PBE predicts that NaSmSe2 [R-3m] (remark: 4f levels left out) has a calculated band gap of 1.8 eV. PET-OMat-S (machine-learned potential) gives BeCdSSe [P3m1] (-1.2% biaxial strain parallel to (0001)) a volume of 21 Å³ per atom. r²SCAN+U gives Na3NiO4 [Pmn21] a largest atomic moment of 0.60 μB, a magnetisation of 0.00 T and a lead of parallel spins over the best other order of -6 meV per magnetic atom. PBE gives Ge3Si [P3m1] a calculated gap between filled and empty levels of 0.161 eV. PBEsol predicts that magnesite (MgCO3) [R-3c] (+0.5% biaxial strain parallel to (0001)) has a hole mass (harmonic mean over directions) of 3.262 m_e, an energy relative to the unstrained cell of 0.308 meV/atom and a mean in-plane stress, positive in tension of 1.393 GPa. r²SCAN+D4 gives LaTeI [R-3m] a formation energy of -1.7 eV per atom. PBEsol gives rock-salt LaSb [Fm-3m] a volume of 34 Å³ per atom. In experiments on it, the volume is 34.35 Å³/atom (diffraction). HSE06@PBE predicts that InGaN2 [P63mc] (at 2 GPa) has a calculated smallest direct gap of 1.331 eV. In the lab, In0.5Ga0.5N (alloy, wurtzite, P63mc) shows a band gap of 1.75 eV (film, 295 K, optical absorption). r²SCAN+rVV10 predicts that KMo3S3 [P63/m] has a density of 4.85 g/cm³, an energy above competing phases of -81 meV/atom and a cohesive energy of 4.96 eV/atom. PBEsol gives wurtzite AlN [P63mc] (at 3 GPa) a change in volume of -1.435 %. r2SCAN gives Cs4Na4Ir2O9 [C2/m] a formation energy of -1.3 eV per atom. PBE gives the (100) face of AuCd-type MoIr a work function of 4.8 eV.